First-principles data

ScSbO4 (P21/c) | DFT (r2SCAN) | E$_f$: -2.56 eV per atom
Co$_2$Au$_2$In$_3$Sb$_3$ (P3m1) | PET-OMat-S (machine-learned potential) | E$_f$: -0.08 eV per atom
Tl2NpF6 (P42/mnm) | r²SCAN+U | E$_f$: -3.04 eV per atom
RuSi$_{0.5}$Sc$_{0.5}$ (Pm$\bar{3}$m), random substitutional alloy | DFT (r2SCAN) | E$_f$: -0.70 eV per atom
Sc3WO6 (R3) | r²SCAN+U | E$_f$: -3.32 eV per atom
Y$_3$MgLi$_2$S$_6$ (C2/m) | r²SCAN-L (remark: doubtful: the cell isn't fully relaxed) | E$_f$: -1.99 eV per atom
PtMg$_6$ (Cmcm) | DFT (r2SCAN) | E$_f$: -0.35 eV per atom [experiment: PtMg6 (F-43m): formation enthalpy = -206.5 kJ/mol, or -0.3057 eV/atom (powder, 298 K, solution calorimetry)]
PaAgCa$_2$S$_5$ (Cmc2$_1$) | r²SCAN+rVV10 | E$_f$: -1.76 eV per atom